Calculated properties

Ba2GeSb4S10 [P42/mbc], Te on Sb's site, site 8h at 0.13 0.41 0, in the growth that favours it most; r2SCAN+rVV10 with HSE06 band edges (remark: further charges may be stable); formation energy E_f of the defect with charge +1 for a Fermi level at the top of the valence band -0.57 eV; formation energy E_f of the defect with charge -1 for a Fermi level at the top of the valence band 1.48 eV
Hg7O3Cl2 [Pbcm], +2% biaxial strain in the (001) plane; LDA (remark: doubtful: it relaxed to a cell whose proportions differ from the given one's by over 8%); mean atomic volume 21 Å³/atom; vs observed: unstrained Hg7O3Cl2 (Pbcm): volume = 22.02 Å³/atom (diffraction)
ScCu2Al3 [P6/mmm]; r2SCAN+SOC; D(E) averaged from about 0.2 eV below to about 0.2 eV above E_F 0.261 states/eV per atom
PtAlSi [F-43m], (110) surface, ending in PtAlSi over PtAlSi; r2SCAN; scalar surface stress ½ Tr f (positive if tensile) 0.5 N/m
FeIn2Te4 [I-42m]; r2SCAN+rVV10; abs(m_spin) on Fe (SOC) 3.34 μB
Pnma Ba3GeO(010)/R-3m CaCN2(01-12); r2SCAN+rVV10; separation work 0.561 J/m²; shortest interatomic distance across the interface 2.22 Å; dipole-induced potential shift at the interface -0.0696 eV
C10H9NO [P2_1]; r2SCAN+rVV10 shifted to the HSE06 gap; zero-frequency electronic refractive index 1.76; high-frequency dielectric constant 3.12; refractive index at a wavelength of 589 nm 1.81; Δn (long-wavelength limit) 0.273; 589 nm birefringence 0.318; V_d 22
CePdSn [P-62m]; r2SCAN; mean atomic volume 23 Å³/atom; vs observed: CePdSn (Pnma): volume = 23.61 Å³/atom (diffraction)
Cs2Rb4Be2O5 [C2/m]; HSE06; calculated band-gap energy 3.8 eV
Na3Cl2Br [P-3m1]; SevenNet-0+D3(BJ) (machine-learned potential); enthalpy of formation -1.9 eV atom⁻¹
NbFeRuAl [F-43m], 57Fe nuclear gamma resonance (NGR) spectrum; r2SCAN; Fe IS vs. α-Fe 0.19 mm/s; ΔE_Q(Fe) 0.00 mm/s
Ba2Pd4InSn3 [P-4m2]; r2SCAN; Fermi-level DOS projected onto Ba 5d orbitals (per eV per Ba atom) 0.69; Fermi-level DOS projected onto Pd 4d orbitals (per eV per Pd atom) 0.29; Fermi-level DOS projected onto In 5s orbitals (per eV per In atom) 0.060; Fermi-level DOS projected onto In 5p orbitals (per eV per In atom) 0.80; Fermi-level DOS projected onto Sn 5s orbitals (per eV per Sn atom) 0.059; Fermi-level DOS projected onto Sn 5p orbitals (per eV per Sn atom) 0.83
MoPt [Pmma]; r2SCAN; rms Fermi velocity √⟨v_F²⟩ 0.49 ×10⁶ m/s; Allen–Dynes logarithmically averaged phonon energy 19 meV; ħω̄_2 21 meV; electron-phonon coupling constant λ times mean square phonon energy 180 meV²; phonon energy at 50% of the integrated e-ph coupling strength λ 20 meV; maximum phonon energy 31 meV
Sc4InC2S [P-6m2]; PBEsol (remark: without LO-TO splitting); top zone-centre optical mode 568 cm^-1
MgMn2O3 [C2/m]; DD-r2SCANH; calculated band-gap energy 3.8 eV
amorphous (HfO2)0.51(MgO)0.38(SiO2)0.11; r2SCAN+rVV10 (remark: a learned potential made the glass); mass per unit volume 6.810 g cm⁻³; Young's modulus (Y) 123.081 GPa; ⟨CN_cation⟩ 5.476; avg. bond length 2.037 Å; formation energy -3.392 eV atom⁻¹
RbNiThS3 [Cmcm]; r2SCAN+rVV10; DOS effective mass m_d* of the conduction band 8.6 m₀; effective density of states for electrons at T = 300 K 6.3e+20 cm⁻³; splitting between the lowest CB and the next like-spin CB 0.00 eV; hole eff. mass 4.1 m₀; valence band DOS mass 8.1 m₀; effective density of states at the valence band edge at 300 K 5.8e+20 cm⁻³
ZrTaNi6 [P-6m2]; r2SCAN; DOS at E_F 0.41 per eV per atom
LaVO4 [I4_1/a]; revPBE0; mean atomic volume 14 Å³/atom; vs observed: LaVO4 (P21/c): volume = 13.91 Å³/atom (diffraction)
K2GeTeO6 [R3]; r2SCAN; hull distance 0.0 meV atom⁻¹; cohesive energy 4.14 eV atom⁻¹; crystal density 4.36 g cm⁻³; SOC-corrected formation energy -1.646 eV atom⁻¹
C7H4Cl4FGaO [P2_1/m]; r2SCAN+rVV10; enthalpy of formation -0.6 eV atom⁻¹
Ca2Pd3P [R-3m]; r2SCAN; Fermi-level DOS projected onto Ca 3d orbitals (per eV per Ca atom) 0.42; Fermi-level DOS projected onto Pd 4d orbitals (per eV per Pd atom) 0.18; Fermi-level DOS projected onto P 3p orbitals (per eV per P atom) 0.27
YMn2Cu [R3m]; BEEF-vdW; D(E) averaged from about 0.2 eV below to about 0.2 eV above E_F 0.572 states/eV per atom; average electron speed at the Fermi level 1.761 10⁵ m/s
Ta4NiIr7 [C2/m], -1% biaxial strain in the (001) plane; optB86b-vdW; D(E) averaged from about 0.4 eV below to about 0.4 eV above E_F 0.580 states/eV per atom
NaTl2InI4 [P2/m]; r2SCAN+rVV10 shifted to the HSE06 gap; calculated excess of the optical onset over the energy gap 0.23 eV; E_onset (direct absorption, α = 10/μm) 3.01 eV; 589 nm absorption coefficient due to k-conserving transitions 0.76 per μm; ideal PCE at 0.5 μm absorber thickness (direct transitions only) 17.8 %
BaCaZnP2 [Cmc2_1]; GW (G0W0@r2SCAN); calculated minimum direct band gap 1.57 eV; quasiparticle renormalization factor Z at the VBM 0.76; quasiparticle renormalization factor Z at the CBM 0.78; calculated fundamental gap including spin–orbit effects 1.42 eV; calculated minimum vertical band gap in the presence of SOC 1.57 eV
CaSn2Te3 [P-3m1]; HSE06; calculated minimum direct band gap 0.92 eV; calculated fundamental gap including spin–orbit effects 0.71 eV; calculated minimum vertical band gap in the presence of SOC 0.71 eV
Na3Tm2ScTe6 [C2/m]; r2SCAN+rVV10; mean atomic volume 30 Å³/atom
Fe3O4 [C2/m], transition: Néel; HSE06 fit to orders; paramagnetic Curie temperature θ_p by energy-mapping analysis with HSE06 -818 K
Ti3IrN [Pm-3m]; PBEsol; mean atomic volume 13 Å³/atom
ZrCu4 [I4/m]; r2SCAN; Re ε_r at 633 nm wavelength -1.8; imaginary permittivity ε″ at 633 nm 22
Sr2Fe3O3Se2 [Pbam], (100) surface, ending in O over Fe and SrSe, from the bulk band edges; r2SCAN; VBM depth below vacuum 3.9 eV